Calculated properties

demicheleite-(I) (bismuth sulfoiodide); r2SCANh; cell volume per atom: 32.6 Å3/atom [measured: volume = 29.62 Å³/atom (diffraction)]
FeP (iron monophosphide) [Cmcm]; OFR2; cell volume per atom: 10.9 Å3/atom [measured: FeP (Pna21): volume = 11.65 Å³/atom (diffraction)]
Cu$_7$Ag [P4/mmm]; HSE; cell volume per atom: 12.7 Å3/atom
Mg$_2$Si$_3$ [Pnnm]; r²SCAN; cell volume per atom: 19.2 Å3/atom
In$_3$MgCa$_3$ [C2/m]; r²SCAN; cell volume per atom: 29.9 Å3/atom
Ru$_2$BaLiO$_8$ [C2/m]; r²SCAN; cell volume per atom: 15.6 Å3/atom
Ga$_2$PbO$_4$ [Ama2]; r²SCAN; cell volume per atom: 15.2 Å3/atom [measured: volume = 15.07 Å³/atom (diffraction)]
TaBaNa$_5$P$_4$ [Cc]; r2SCAN+rVV10; cell volume per atom: 25.8 Å3/atom
TcTlCl$_4$ [P-1]; r2SCAN+rVV10; cell volume per atom: 26.4 Å3/atom
Nb$_2$Mg$_3$O$_8$ [I4$_1$/a]; r²SCAN; cell volume per atom: 11.3 Å3/atom
Ga$_7$P$_3$As$_2$Sb$_2$ [R3m]; r²SCAN; cell volume per atom: 23.3 Å3/atom
Ga$_3$AlRu$_6$W$_2$ [I4mm]; r²SCAN; cell volume per atom: 13.9 Å3/atom
antiperovskite SnSr$_3$O, biaxial ε$_∥$ = -1.2%, (001) plane; HSE (remark: doubtful: the result may have an error that comes from the set-up or the analysis); cell volume per atom: 26.7 Å3/atom
Zn$_3$Mg$_3$S$_2$Se$_4$ [P3m1]; HSE; cell volume per atom: 23.4 Å3/atom
InBiNa$_2$S$_4$ [P2/m]; GGA-PBEsol; cell volume per atom: 22.2 Å3/atom
Mo$_4$Ti [I4/m]; r²SCAN; cell volume per atom: 15.6 Å3/atom
SbIn3S4Te2 [Cm], +0.8% uniaxial strain along [001]; r²SCAN; cell volume per atom: 33.0 Å3/atom
RhBa [R-3m]; r2SCAN+rVV10; cell volume per atom: 35.2 Å3/atom
TaNi2Se6 [C2/m]; r2SCAN+rVV10; cell volume per atom: 20.5 Å3/atom
CuPt$_7$Ni [Imm2]; EAM (force field); cell volume per atom: 14.0 Å3/atom
MgCu$_2$Cl$_4$ [Aem2], at 2 GPa; r²SCAN; cell volume per atom: 20.7 Å3/atom
Cs2KMoBrCl5 [I4mm]; r²SCAN; cell volume per atom: 32.6 Å3/atom
AlInN$_2$ [Pna2$_1$]; HSE; cell volume per atom: 12.6 Å3/atom
CuRu$_2$Ti$_3$ [P-3m1]; r²SCAN; cell volume per atom: 14.4 Å3/atom
Ta$_2$WS$_5$Te [P3m1]; rVV10; cell volume per atom: 20.5 Å3/atom
ScGaN2 [Cm], -2% uniaxial strain along [010]; HSE; cell volume per atom: 12.4 Å3/atom
Al5As3Se3 [Pmm2], at 2 GPa; SevenNet-0 (machine-learned potential); cell volume per atom: 23.6 Å3/atom
La3Ni3Si2 [Pnma]; r²SCAN; cell volume per atom: 20.3 Å3/atom
In$_3$AuZr$_4$ [P4/mmm]; r2SCAN+SOC; cell volume per atom: 21.3 Å3/atom
(NO$_2$)SbF$_6$ (nitronium hexafluoroantimonate) [Cmmm]; rev-vdW-DF2; cell volume per atom: 14.1 Å3/atom
Mg4CoO5 [P-1]; r2SCAN+U; cell volume per atom: 9.4 Å3/atom
spinel SnGe$_2$N$_4$; r²SCAN; cell volume per atom: 11.0 Å3/atom